Computed values

SiO2(100) (P41212) contacted by Re(0001), coincidence cell 4
functional: r²SCAN+rVV10 with HSE06 band edges
remark: this method failed a lab check: a barrier's change between two metals on one substrate
E_c − E_F at the interface: 3.52 eV
E_F − E_v at the interface: 4.04 eV

S1 Sc8 Si3 Te4 [R-3m]
functional: r2SCAN
imaginary part of the dielectric constant due to interband transitions at 0.5 eV: 2.8
imaginary part of the dielectric constant due to interband transitions at 0.75 eV: 4.2
imaginary part of the dielectric constant due to interband transitions at 1 eV: 8.5
imaginary part of the dielectric constant due to interband transitions at 1.25 eV: 12
imaginary part of the dielectric constant due to interband transitions at 1.5 eV: 14
imaginary part of the dielectric constant due to interband transitions at 2 eV: 13

Ge1 Si3 Ti4 [P2/m]
functional: r2SCAN
cell parameter a: 4.305 Å
b: 3.644 Å
c-axis length: 7.576 Å

Cd1 Mg1 O4 Zn2 [I-42m], 300 K
functional: r2SCAN
median free path of the heat carriers: 120 nm
median speed of heat-carrying phonons: 2.7 km s⁻¹
τ_median of heat-conducting phonons: 33 ps

Br1 Mo3 S3 [R-3]
functional: r2SCAN
mean atomic volume: 20 Å^3/atom
experimental value: volume 19.46 Å³/atom (diffraction)

Se1 Si2 [Cmcm], P_{Se}
functional: r²SCAN+rVV10 with HSE06 band edges
number of unpaired electrons (q = 0): 1
number of unpaired electrons (q = -1): 0.00

Cr1 Mg1 Zr1 [P4/nmm]
functional: r2SCAN
avg. Bader vol. (Mg): 18.7 Å^3
avg. Bader vol. (Zr): 24.1 Å^3
avg. Bader vol. (Cr): 16.3 Å^3

Ca2Ga2O5 [Ima2]
functional: r2SCAN
remark: without LO-TO splitting
top zone-centre optical mode: 755 cm^-1

potassium stannate trihydrate [R-3], holes
functional: HSE06 + spin-orbit coupling
remark: The holes are so heavy that they may hop rather than move in bands, which the calculation assumes
Seebeck coefficient α for a doping density of 1e+18/cm³ at 900 K: 868 μV/K
Seebeck coefficient α for a doping density of 1e+19/cm³ at 900 K: 669 μV/K
Seebeck coefficient α for a doping density of 1e+20/cm³ at 900 K: 471 μV/K
Seebeck coefficient α for a doping density of 1e+21/cm³ at 900 K: 272 μV/K

LaPdZnGe2 [I-4m2]
functional: BEEF-vdW
wavenumber of the lowest-lying optical phonon at the Brillouin zone centre (negative if imaginary): 40.02 cm^-1

Au2 Ba1 Sb2 Sc1 [P-3m1], recoil-free γ-ray resonance absorption by antimony-121
functional: r²SCAN+rVV10
δ(Sb) relative to InSb: 1.07 mm/s
antimony nuclear quadrupole coupling e²Qq: 3.96 mm/s
electric field gradient V_zz at Sb: -9.04 ×10²¹ V/m²
EFG asymmetry parameter η at the Sb site: 0.00

Bi1 S1 Sc2 [R-3m]
functional: r2SCAN
Sc 3d partial density of states at the Fermi level per eV per Sc atom: 0.82
Bi 6s partial density of states at the Fermi level per eV per Bi atom: 0.009
Bi 6p partial density of states at the Fermi level per eV per Bi atom: 0.19
S 3p partial density of states at the Fermi level per eV per S atom: 0.052

Al1 As1 P2 Sb2 [P-3m1]
functional: LDA
electronic density of states near the Fermi level (within about 0.2 eV): 0.384 states/eV per atom

La3 Ni2 Zn4 [C2/m]
functional: r2SCAN
small-sphere absorption in water over the 400–700 nm range: 20 μm²/μm³
small-sphere absorption in water over the 700–1350 nm range: 4.6 μm²/μm³

Cd4 Po2 S1 Se1 [I-4]
functional: LDA
G_Hill: 12.45 GPa
Hill Young's modulus E_H: 34.74 GPa
max. Γ phonon freq. (computed cell): 290.1 cm^-1
VRH Poisson's ratio: 0.396
polycrystalline P-wave velocity: 3.255 km s⁻¹
polycrystalline shear wave velocity: 1.353 km s⁻¹

Al1 Be1 La3 S7 [P63], Mg_{La}, at the defect's most favorable μ limit
functional: r²SCAN with HSE06 band edges
midgap formation energy: 0.96 eV